compound	space group	case	lab value	functional	remark	result
Na2AgSbS4	#111	-	-	DFT (r2SCAN)	-	V/N 27 Å³/atom
Mg3Pt3Ge2Sb	I-4m2	-	-	r2SCAN, from the optical spectrum	-	intraband plasma frequency 6.04 eV
NiAs-type CoSb	-	-	-	DFT (r2SCAN)	-	electron-phonon resistivity at 300 K 10 μΩ-cm
KPd3B	#191	-	-	DFT (r2SCAN)	-	density 7.73 g/cm³; decomposition energy (negative if stable) -15 meV atom⁻¹; cohesive energy E_c 4.10 eV atom⁻¹; electronic density of states at the Fermi level N(E_F) 0.19 per eV per atom
YAl2Ge2	#164	-	-	DFT-PBE	-	magnetization M 0.0 μ_B/atom
KNa4Cl5	#166	-	-	the Bethe-Salpeter equation (on r2SCAN's bands)	-	total oscillator strength of the first bright excitonic transition 1.51 per nm³; energy of the lowest singlet exciton relative to the lowest triplet 108.2 meV; first bright exciton's oscillator strength in its most strongly absorbed polarisation 2.3 per nm³; BSE binding energy of the lowest singlet exciton 0.942 eV; energy separation from S_1 to the first bright excitonic state 0.000 meV; energy spacing from the lowest singlet exciton (S_1) to the first nondark one 0.000 meV
RbSrAu2Sb2	P-3m1	-	-	r2SCAN+rVV10	-	calculated band-gap energy 0.0 eV
Ba3Zr2S7	I4/mmm	-	-	DFT-PBE	-	density 4.19 g/cm³; decomposition energy (negative if stable) 10 meV atom⁻¹; cohesive energy E_c 5.19 eV atom⁻¹
KV2F6	#123	-	-	r2SCAN+U	-	density 3.29 g/cm³; decomposition energy (negative if stable) 5 meV atom⁻¹
Cs2KFeF6	#225	element: K	-	harmonic phonons (r2SCAN+U, with PBE+U's Born charges)	-	r2SCAN+U rms vibrational amplitude of K per Cartesian direction at 0 K 0.0551 Å; r2SCAN+U rms vibrational amplitude of K per Cartesian direction at 298 K 0.109 Å
Al	Fm-3m	+2% uniaxial strain along [001], other dimensions held	unstrained Al (Fm-3m): plasma energy 12.5 eV (Drude fit to optical data), plasma energy 15.2 eV (from fit of measured dielectric function to free-electron model, optical), product of resistivity and mean free path 7.6 10⁻¹⁶ Ω m² (single crystal, by Fuchs' model, residual resistivity against thickness); unstrained Al (fcc, Fm-3m): plasma energy 14.75 eV (optical)	DFT-PBEsol	-	near-Fermi-level density of states (DOS, window half-width ≈ 0.2 eV) 0.411 states/eV per atom; average electron speed at the Fermi level 14.41 10⁵ m/s; orientationally averaged unscreened plasma frequency 12.43 eV; unscreened plasma energy in the basal plane 12.35 eV; intraband plasma energy for polarisation parallel to the c axis 12.61 eV; orientation-averaged ρλ product 5.051 10⁻¹⁶ Ω m²
Sr3CrN3	#176	double counting: fixed, kelvin: 600	-	PBEsol+DMFT at 600 K with a fixed double counting, paramagnetic	-	band gap of the paramagnetic state from DMFT 0.0 eV; DMFT quasiparticle mass enhancement m*/m_b 1.1; electronic specific heat coefficient γ per formula unit from dynamical mean-field theory 5.5 mJ/(mol K²); maximum single-axis long-lived local moment of the paramagnetic phase from DMFT 0.1 μB; largest single-axis instantaneous local moment from dynamical mean-field theory 1.67 μB
InBPSb	R3m	+3% biaxial strain in the (0001) plane, other dimensions held	-	vdW-DF-C09	-	harmonic mean of the directional hole effective masses 0.104 m0; E_strained − E_unstrained 20.04 meV atom⁻¹; average in-plane stress (tensile positive) 4.550 GPa
Cs3Al2F9	#166	-	-	hybrid DFT (HSE06)	-	calculated minimum direct energy gap 8.36 eV
beryllium-doped GaAs with a dopant concentration of 10^19.4 cm⁻³, grown at 950 °C and anion share 0.5	-	-	-	HSE (33% exact exchange) defect energies in mass action	-	log₁₀ of the free-hole density n_h in cm⁻³ 19.40
Na2BaFeH6	#216	-	-	DFT (r2SCAN)	-	formation energy -0.4 eV atom⁻¹
BN	#187	biaxial ε_∥ = -4.5%, (0001) plane	BN (hexagonal (layered), P63/mmc): smallest direct gap 6.42 eV (film, 300 K, photocurrent excitation spectroscopy)	non-SCC DFTB+LJ (tight binding)	-	calculated E_g (direct) 4.071 eV
HfS2	-	isolated sheet, in-plane ε_xx = ε_yy = -1.5%	-	DFT (r2SCAN)	without LO-TO splitting	top zone-centre optical mode 339 cm⁻¹
Mg4VO5	#139	-	-	DFT (r2SCAN)	-	calculated band-gap energy 1.4 eV
ThTe2I2	C2/m	sheet, 2 layers	-	rVV10	-	cleavage energy E_cl 0.3 J/m²
Li8MnO6	#148	-	-	DFT (r2SCAN)	-	largest on-site spin moment 2.920 μB
LiScSi	#189	-	-	DFT (r2SCAN)	-	compression modulus 72 GPa
AlBN2	#160	ε_biax = -3% in the (11-20) plane, all other strains zero	-	PET-OMAD-S (machine-learned potential)	-	E_strained − E_unstrained 31.82 meV atom⁻¹; average in-plane stress (tensile positive) -22.15 GPa
TiPt2	#65	-	-	SevenNet-0 (machine-learned potential)	without LO-TO splitting	top zone-centre optical mode 229 cm⁻¹
Mn2FeNiCu	Cmmm	-	-	DFT (r2SCAN)	-	formation energy 0.0 eV atom⁻¹
Al2Cu	#12	(001) surface, thickness t = 9.0 Å	-	DFT-PBEsol	-	near-Fermi-level density of states (DOS, window half-width ≈ 0.2 eV) 0.343 states/eV per atom
NiCuSn	#156	-	-	DFT (LDA)	-	V/N 15 Å³/atom
MoAg	#51	-	-	DFT-PBEsol	-	density 10.71 g/cm³; ⟨d_NN⟩ 2.662 Å; unit-cell parameter a 4.586 Å; unit-cell edge length b 2.662 Å; lattice parameter c 5.175 Å; avg. NN distance at the Ag site (12 neighbors) 2.833 Å
In2YAl3N6	#8	ε_biax = +1% in the (001) plane, all other strains zero	-	DFT-PBEsol	-	electron effective mass m* 0.20 m0
Nb3Fe	#223	-	-	DFT-PBE	-	formation energy 0.0 eV atom⁻¹
MgPt4Hg2Zn	#123	-	-	DFT (r2SCAN)	-	density 16.34 g/cm³; cohesive energy E_c 3.76 eV atom⁻¹; electronic density of states at the Fermi level N(E_F) 0.253 per eV per atom
BaCaRhH5	#44	-	-	DFT (r2SCAN)	-	density 4.19 g/cm³; decomposition energy (negative if stable) 46 meV atom⁻¹; cohesive energy E_c 3.27 eV atom⁻¹